FeLaSi<sub>3</sub> [I4mm, No. 107], -1.5% uniaxial strain parallel to [110] | optB88-vdW | density of states within about 0.2 eV of the Fermi level: 0.461 states/eV per atom
CsCoPuSe3 [Cmcm] | r2SCAN+rVV10 | energy of formation: -1.34 eV/atom
La4Si2O7Se3 [I41/amd], Si vacancy, in the growth that favours it most | r2SCAN with HSE06 band edges (remark: further charges may be stable) | formation energy with Fermi level at valence band top (charge -2): 6.58 eV | formation energy with Fermi level at valence band top (charge -4): 9.04 eV
CuLuAs<sub>2</sub> [P4/nmm, No. 129] | r²SCAN | colour CIELAB (L*): 73 | colour CIELAB (a*): 3 | colour CIELAB (b*): 9 | colour CIELAB (C*): 10
AlPtCa [Pnma, No. 62] | r²SCAN | states at the Fermi level per eV per atom of its element (Ca 3d): 0.29 | states at the Fermi level per eV per atom of its element (Pt 5d): 0.19 | states at the Fermi level per eV per atom of its element (Al 3p): 0.55
Pd<sub>5</sub>SrGe<sub>2</sub> [Immm, No. 71] | r²SCAN | resistivity rise at 300 K: 0.35 % per K | resistivity at 77 K: 4.4 μΩ cm | resistivity of 8nm wire along best of three axes at 300 K: 20 μΩ cm | current weighted mean free path at 300 K: 8.1 nm | Drude lifetime at 300 K: 13 fs | electronic thermal conductivity by Wiedemann Franz at 300 K: 32 W/(m K)
GaCaB<sub>3</sub>O<sub>7</sub> [Cmme, No. 67], for T = 600 K | r²SCAN | lattice thermal conductivity: 4.5 W/(m K) | isotopically pure lattice thermal conductivity: 4.6 W/(m K) | lattice thermal conductivity in 100 nm grains: 4.1 W/(m K) | lattice thermal diffusivity: 1.1 mm²/s | isochoric heat capacity: 3.93 MJ/(m³ K) | heat capacity weighted anharmonic linewidth percent of frequency: 3.7
Ta<sub>3</sub>O<sub>2</sub> [Aem2, No. 39] | r²SCAN | absorption of a small sphere in water (400 to 700 nm): 12 μm²/μm³ | absorption of a small sphere in water (700 to 1350 nm): 2.6 μm²/μm³
Al<sub>4</sub>AuCu<sub>3</sub> [P4/mmm, No. 123] | r²SCAN | volume: 13.8 Å³/atom
Sn<sub>7</sub>C [Pm, No. 6], shear strain of +5.4% between the [001] and [010] directions | r²SCAN | lowest optical phonon at the zone centre (negative if imaginary): 27.05 cm⁻¹
V2O2(OH)3 [Cm] | HSE06 | theoretical band gap: 2.57 eV
MgRuBa<sub>2</sub>N [P4/mmm, No. 123] | HSE06 | bulk modulus: 53 GPa
CuInSeS [P1], P1 order with 58% unlike pairs | HSE06 | theoretical band gap: 0.36 eV; vs measured: CuInSeS (I-42d): band gap 1.25 eV (powder, diffuse reflectance)
In2GaAlP3Sb [Cm], -1% biaxial strain in the (001) plane | PBEsol | lowest optical phonon at the zone centre (negative if imaginary): 53.53 cm⁻¹
TcTl<sub>2</sub>Cl<sub>6</sub> [Fm-3m, No. 225] | HSE06 | theoretical band gap: 2.88 eV
ZnCdSb<sub>2</sub> [P2<sub>1</sub>/c, No. 14] | strained cells' levels (r2SCAN, without spin-orbit coupling) | holes' deformation potential: 2.0 eV